| Formula | Space group | Case | Theory | Remark | Result | experiment |
|---|---|---|---|---|---|---|
| CsCl-type OsSi | - | - | r²SCAN | - | unscreened plasma energy of free electrons 6.17 eV; lowest plasmon 1.58 eV; width of clear window above plasmon 0.00 eV; sunlight absorbed by an opaque piece 47 %; daylight through a 10 nm film 47 %; mean interband ε2 from 800 to 2500 nm 6.7 | - |
| CuMgSi2O6 | P2_1/c | - | r²SCAN | - | volume 10.6 Å³/atom | - |
| LaY4Sc | C2/m | - | r²SCAN | - | electrons outside the atoms per formula unit 0.17 | - |
| Be3Si2O7 | R32 | - | r²SCAN | - | formation energy -2.87 eV/atom | - |
| Cu3SbSe4 | I-42m | structure relaxed at the r²SCAN level | HSE06 with spin-orbit coupling | - | calculated band gap 0.00 eV | band gap 0.31 eV |
| Pm2O3 | P-3m1 | - | r²SCAN | - | mean phonon frequency (Pm) 146 cm-1; mean phonon frequency (O) 379 cm-1 | - |
| hardystonite (Ca2ZnSi2O7) | - | - | r²SCAN | - | distance to the next valence band 0.00 eV | - |
| Ra(PF6)2 | P1 | - | r2SCAN+rVV10 | - | electron mass (at 8° from [110]) 0.56 m_e; electron mass (at 10° from [1−10]) 0.58 m_e; electron mass (normal to the ab plane) 0.86 m_e | - |
| BiCuS2 | R-3m | - | HSE06 | - | calculated band gap 1.64 eV | BiCuS2 (Pnma): band gap 1.65 eV (approximate value) |
| TlAlPAs | I4_1md | using the InAlPAs cell parameters | r²SCAN | - | density of states within about 0.2 eV of the Fermi level 0.311 states/eV per atom | - |
| Li4OsH6 | R-3c | - | r²SCAN | - | shear modulus 23.6 GPa; Young's modulus 49.8 GPa; Poisson ratio 0.06; density 3.80 g/cm³; hydrostatic bulk modulus 18.7 GPa; universal anisotropy index 1.5 | - |
| 1L-PtSeS/1L-WSSe | - | - | r2SCAN+rVV10 with HSE06 band edges | this method failed a lab check: barrier for holes | hole barrier from the lower sheet into the upper 1.40 eV | - |
| Y2CoAl | P4/mmm | - | PBEsol | - | magnetic moment 0.15 μB/atom | - |
| gamma′-Fe3NiN | - | - | r²SCAN | - | shear modulus 55.2 GPa; Young's modulus 152 GPa; Poisson ratio 0.38; density 7.47 g/cm³; hydrostatic bulk modulus 205 GPa; universal anisotropy index 0.45 | - |
| AgZn2GaTe4 | I-42m | - | r2SCAN+rVV10 | - | elastic constant (C11) 69.8 GPa; elastic constant (C12) 41.5 GPa; elastic constant (C13) 42.3 GPa; elastic constant (C33) 67.4 GPa; elastic constant (C44) 28.8 GPa; elastic constant (C66) 28.9 GPa | - |
| CsRbTe2 | Pmc2_1 | +2% biaxial strain parallel to (001), zero out-of-plane strain | r²SCAN | - | lowest optical phonon at the zone centre (negative if imaginary) 25.81 cm⁻¹ | - |